First-principles data

M-europium orthotantalate was studied in r2SCAN meta-GGA, where its electron effective mass at 12° from the c axis equals 9.1 m_0, its electron effective mass along b equals 23 m_0 and its electron effective mass m* along a direction tilted 12° from the reciprocal axis a* equals 27 m_0. Within DFT (PBEsol), FeB in Pnma (spins alternating (010) planes) is found to have an electronic density of states near the Fermi level (within about 0.2 eV) of 0.907 states/eV per atom, a maximum spin magnetic moment on a single atom of 0.971 μ_B and an energy relative to the ferromagnetically initialized state of 59.11 meV per Fe atom. Experimentally, FeB (Pnma) has an ordered moment of 1.1 μB (for Fe, 4 K, magnetisation). the copper platinum gallium oxide CuPtGaO4 in Imma was studied in r2SCAN meta-GGA, where its ΔEf equals -1.11 eV atom⁻¹. the manganese tin oxide Mn5SnO8 in C2 was studied in r2SCAN+U, where its elastic modulus c46 equals 0.8 GPa. A scandium–scandium defect pair (Sc_Hf–Sc_Hf) in monoclinic hafnium oxide was studied in PBE0, where its E(0/2-) - E_VBM equals 1.64 eV. CsRb2Ag2Cl7 in I4/mmm was studied in r2SCAN+rVV10, where its imaginary dielectric function ε2 (interband only) at 0.5 eV equals 7.1, its imaginary dielectric function ε2 (interband only) at 0.75 eV equals 12, its imaginary dielectric function ε2 (interband only) at 1 eV equals 6.4, its imaginary dielectric function ε2 (interband only) at 1.25 eV equals 3.3, its imaginary dielectric function ε2 (interband only) at 1.5 eV equals 1.2 and its imaginary dielectric function ε2 (interband only) at 2 eV equals 0.72. Within r2SCAN meta-GGA, Ba3YbRu2O9 in P63/mmc is found to have an average atomic basin volume of barium from Bader analysis of 22.6 Å³, an average atomic basin volume of ytterbium from Bader analysis of 11.6 Å³, an average atomic basin volume of ruthenium from Bader analysis of 9.9 Å³ and an average atomic basin volume of oxygen from Bader analysis of 13.0 Å³. chalcopyrite silver indium sulfide in I-42d was studied in r2SCAN meta-GGA, where its mn* parallel to the (001) plane equals 0.15 m_0 and its c-axis electron effective mass equals 0.14 m_0.